Nitrogen
Electron affinity: no stable anion

Oxygen
Electron affinity: 1.46 eV